H7 Ir1 Na2 in C2/c, #15
functional: r²SCAN+rVV10
single-layer ionisation potential: 5.71 eV
monolayer electron affinity: 0.58 eV
layer thickness between outermost atomic planes: 2.77 angstrom
d_interlayer (bulk): 4.72 angstrom
d_min (interlayer, atom to atom): 2.64 angstrom

Rb2AuCuSe2 in C2/m, +1% uniaxial strain along [100]
functional: PET-MAD-S 1.6 (machine-learned potential)
strain energy per atom: 0.303 meV atom⁻¹
uniaxial stress σ (positive in tension): 0.282 GPa

Au1 Ga1 Se2 in P42/m, #84, (110) in-plane biaxial strain of +2%, no out-of-plane cell relaxation
functional: r2SCAN meta-GGA
lowest zone-center optical phonon frequency (negative if imaginary): 43.46 cm-1

Te in R-3, #148, bromine on a lattice site (Br_Te), growth conditions giving the lowest defect formation energy
functional: r²SCAN+rVV10 with HSE06 band edges
remark: further charges may be stable
formation energy at the VBM for charge state +1: 0.67 eV
formation energy at the VBM for charge state -1: 1.55 eV

CaCr(PO4)2 in C2/m, (001) surface, ending in half a plane of Ca over O
functional: r2SCAN meta-GGA
surface energy γ: 0.87 J m-2

johachidolite CaAlB3O7
functional: r²SCANh
ΔHf: -2.98 eV/atom

As7 Ga2 In5 in R3m, #160
functional: r2SCAN meta-GGA
lowest zone-center optical phonon frequency (negative if imaginary): 26.90 cm-1
mean phonon thermal conductivity κph at a temperature of 300 K: 14.75 W/(m K)
lattice contribution to the thermal conductivity normal to the c axis at 300 K: 15.76 W/(m K)
lattice contribution to the c-axis thermal conductivity at 300 K: 12.73 W/(m K)
κl,avg (300 K, no isotope scattering): 14.81 W/(m K)

Ir3 La1 Si7 in R-3c, #167, (11-23) face, outermost layer Si, subsurface 2 Si, from the bulk band edges
functional: HSE06 hybrid DFT
VBM depth below vacuum: 4.44 eV

Bi1 O4 Y1 in P2/c, #13
functional: r²SCAN+SOC
remark: The undoped crystal's own electrons and holes change the coefficient by 10 μV/K or more up to 10¹⁸ per cm³ at 900 K, and the second set's often at heavier doping and lower temperature too. Those values hang on the gap, and on giving electrons and holes the same relaxation time. r2SCAN usually makes a gap too narrow. HSE06 gives these bands a gap of 2.20 eV
intrinsic conductivity normalised by the relaxation time τ at 900 K: 0.0060 ×10¹⁸ per Ω m s

Cu1 Li2 Sb1 in F-43m, #216, (111) face
functional: r²SCAN+rVV10
remark: may be polar
surface energy γ: 0.74 J m-2

In1 P1 S1 Zn1 in R3m, #160
functional: r2SCAN meta-GGA
In NQCC (absolute value): 217 MHz
highest NQR transition frequency for In: 36.2 MHz
electric field gradient Vzz at P: -0.80 ×10²¹ V/m²
electric field gradient asymmetry η at the phosphorus nucleus: 0.00
electric field gradient Vzz at S: 0.65 ×10²¹ V/m²
electric field gradient asymmetry η at the sulfur nucleus: 0.00

cubic perovskite KMgH3, holes in the valence band
functional: r²SCAN+SOC
absolute Seebeck coefficient S(T = 600 K) at doping level N = 1e+18 cm⁻³: 662 μV/K
absolute Seebeck coefficient S(T = 600 K) at doping level N = 1e+19 cm⁻³: 464 μV/K
absolute Seebeck coefficient S(T = 600 K) at doping level N = 1e+20 cm⁻³: 270 μV/K
absolute Seebeck coefficient S(T = 600 K) at doping level N = 1e+21 cm⁻³: 108 μV/K

Ca1 Cd2 O3 in P-3m1, #164
functional: HSE06 hybrid DFT
computed minimum direct band gap: 2.079 eV

Ba1 Ge2 Pt2 in C2/m, #12
functional: r2SCAN meta-GGA
volume-normalized absorption cross section of a small nanosphere in water (400–700 nm): 17 μm²/μm³
volume-normalized absorption cross section of a small nanosphere in water (700–1350 nm): 5.5 μm²/μm³

Cu2 I4 Zn1 in I-42m, #121
functional: GW (G0W0@r²SCAN)
computed minimum direct band gap: 2.881 eV
measured: Cu2 I4 Zn1 (I-42m): band gap 3.1 eV (film, optical absorption)

Cl4 Cs2 Cu1 in Pnma, #62
functional: r²SCAN+rVV10
magnetic moment per atom: 0.07 μB/atom
measured: Cl4 Cs2 Cu1 (tetragonal layered, I4/mmm): saturation moment per atom 0.1557 μB (in the basal plane, 2 K, SQUID magnetization)

TlAc2OsO8 in P-1
functional: HSE06 hybrid DFT
computed direct band gap: 1.52 eV

a-Si0.64Ca0.28Al0.08O0.458N0.815
functional: r2SCAN meta-GGA
remark: a learned potential made the glass
zero-frequency dielectric constant: 10.5

CaLaCrVO6 in Pc
functional: r²SCAN+U
bulk modulus: 190 GPa

O13 Sr5 V3 in P63/m, #176
functional: r2SCAN meta-GGA
atomic volume: 15.5 Å³ per atom

Al3 N1 O3 in R-3m, #166
functional: r2SCAN meta-GGA
N NQCC (absolute value): 0.709 MHz
highest NQR transition frequency for N: 0.531 MHz

Ba2 Ir1 O6 Pt1 in Fm-3m, #225
functional: LAK
near-Fermi-level density of states (DOS, window half-width ≈ 0.2 eV): 1.187 states/eV per atom

C9H15N5O3 in P-1, #2
functional: r²SCAN+rVV10
Pugh's ratio B/G: 2.41
vl: 4.19 km/s
transverse elastic wave velocity vt: 2.17 km/s
average elastic wave velocity vm: 2.42 km/s
θ_Debye: 362 K
minimal lattice thermal conductivity (k_min): 1.2 W/(m K)

O6 Si2 Ti1 in C2/c, #15, native titanium interstitial (Ti_i), growth conditions giving the lowest defect formation energy
functional: r²SCAN with HSE06 band edges
remark: further charges may be stable
formation energy with the Fermi level at midgap: -1.85 eV

Hf2 Mg3 N6 Zr1 in C2/m, #12, (111) face, outermost layer MgHfN2, subsurface MgZrN2, from the bulk band edges
functional: r2SCAN meta-GGA
VBM depth below vacuum: 4.48 eV

C6 Cr1 Cs1 Mn1 N6 in F-43m, #216
functional: r²SCAN shifted to the HSE06 gap
lowest photon energy with direct absorption coefficient α_dir ≥ 10 μm⁻¹: 4.85 eV
α at 589 nm (direct transitions only): 0.00 per μm
theoretical maximum power conversion efficiency of a 0.5 μm thick solar cell from direct absorption: 0.3 %

Ga2SeS in R3m, +2% biaxial strain in the (0001) plane
functional: HSE06+D3(BJ)
computed band gap: 1.75 eV

Cs1 F6 Fe1 in R-3m, #166
functional: r²SCAN+SOC
magnetic moment per atom: 0.37 μB/atom

Li8 O6 Ta1 in P-1, #2
functional: r2SCAN meta-GGA
root-mean-square displacement of Li along one axis at 298 K: 0.109 angstrom
root-mean-square displacement of Ta along one axis at 298 K: 0.059 angstrom
root-mean-square displacement of O along one axis at 298 K: 0.081 angstrom

Mg2CdSc6In3 in C2/m, +1.2% biaxial strain in the (100) plane
functional: r2SCAN meta-GGA
unit cell dimension a: 10.58 angstrom
unit-cell edge length b: 6.565 angstrom
c-axis length: 7.860 angstrom
ρ: 4.742 g/cm3
mean NN distance: 3.106 angstrom
shortest Cd nearest-neighbour distance: 3.102 angstrom

Co4 Pb1 U1 in F-43m, #216
functional: PET-OMat-S (machine-learned potential)
bulk modulus: 142 GPa

Cd1 Cl6 I2 Pb3 in C2/m, #12
functional: r²SCAN+rVV10
electric field gradient Vzz at Cd: -5.62 ×10²¹ V/m²
electric field gradient asymmetry η at the cadmium nucleus: 0.42
electric field gradient Vzz at I: 24.4 ×10²¹ V/m²
electric field gradient asymmetry η at the iodine nucleus: 0.57
I NQCC (absolute value): 406 MHz
highest NQR transition frequency for I: 115 MHz